Within DFT-HSE06, Cs2KSc3Te6 (C2/m) is found to have a calculated minimum direct band gap of 2.227 eV.
double perovskite Sr2AlTaO6 (Fm-3m) was studied in DFT-HSE06, where its calculated minimum direct band gap equals 4.796 eV and its median photon energy of the optical transitions equals 10.63 eV.
LiCdInSe3 (Cm) was studied in DFT-r2SCAN, where its calculated minimum direct band gap equals 1.546 eV.
Within SCAN+rVV10, MgCN2 (R-3m) (biaxially strained by -1% in the (11-20) plane) is found to have a calculated minimum direct band gap of 4.925 eV.
ordered Sn0.25Si0.75 (Cmcm) was studied in WC, where its calculated minimum direct band gap equals 0.345 eV.
SiTe (Cmc21) (+0.75% uniaxial strain along [001]) was studied in SCAN0, where its calculated minimum direct band gap equals 1.946 eV.
Within DFT (LDA), AlBN2 (Cm) (at 1.5 GPa) is found to have a calculated minimum direct band gap of 3.427 eV.
C4H9NO4Se (Pc) (biaxially strained by +0.8% in the (001) plane) was studied in rVV10, where its calculated minimum direct band gap equals 3.646 eV.
Within DD-PBE0, C12H10Cl2ZnN2O4 (P-1) is found to have a calculated minimum direct band gap of 5.557 eV.
Tl3NbO4 (Imm2) (at 2 GPa) was studied in RS-DDH, where its calculated minimum direct band gap equals 3.912 eV.
Sr2AuN (R3m) was studied in DFT-PBEsol, where its calculated minimum direct band gap equals 0.660 eV.
Within DFT-PBEsol, Lu2HfZrN2O4 (C2) is found to have a calculated minimum direct band gap of 2.872 eV.
Within DD-RSH-CAM, Cd3STe2 (Imm2) (-3% biaxial strain in the (001) plane, other dimensions held) is found to have a calculated minimum direct band gap of 1.627 eV.
Within HSE12, HgPb3S3Se (R3m) is found to have a calculated minimum direct band gap of 1.219 eV.
LaLuO3 (R-3c) was studied in DFT-HSE06, where its calculated minimum direct band gap equals 5.668 eV. When LaLuO3 (Pnma) is measured, the optical gap is 5.6 eV (at an unstated temperature, on a single crystal).
Ba2GeSe2S2 (P21/m) (at the lattice parameters of Ba2SiSe2S2) was studied in r2SCAN50, where its calculated minimum direct band gap equals 5.314 eV.
Within HISS, Ag3SO4F (P-43m) is found to have a calculated minimum direct band gap of 4.761 eV, a harmonic mean of the directional hole effective masses of 1.211 mₑ, a shear modulus (VRH average) of 8.91 GPa, an aggregate Young's modulus Y (VRH) of 25.54 GPa, an elastic stiffness coefficient c11 of 72.53 GPa and an elastic stiffness coefficient c12 of 60.12 GPa.
Within DFT-PBEsol, NaMgAsI6 (P312) is found to have a calculated minimum direct band gap of 2.267 eV.
C7H8N4S (P21) was studied in DFT (LDA), where its calculated minimum direct band gap equals 2.642 eV.
Lu2Al2GaN5 (R-3m) ([1-100] axis strained uniaxially by -1.2%) was studied in r2SCAN+D3(BJ)-ATM, where its calculated minimum direct band gap equals 2.306 eV.
Within TPSSh, ordered Lu2Se2.5S0.5 (P-1) (at the lattice parameters of Y4Se5S) is found to have a calculated minimum direct band gap of 2.311 eV.
Ga3AlBP5 (R3m) was studied in DFT-HSE06, where its calculated minimum direct band gap equals 1.508 eV and its harmonic mean of the directional hole effective masses equals 0.263 mₑ.
Within DFT-HSE06, Ga5BP6 (Pmm2) is found to have a calculated minimum direct band gap of 1.742 eV.
ordered GeSe0.75Te0.25 (Pm) ([010] axis strained uniaxially by +1.6%) was studied in DFT-HSE06, where its calculated minimum direct band gap equals 1.131 eV.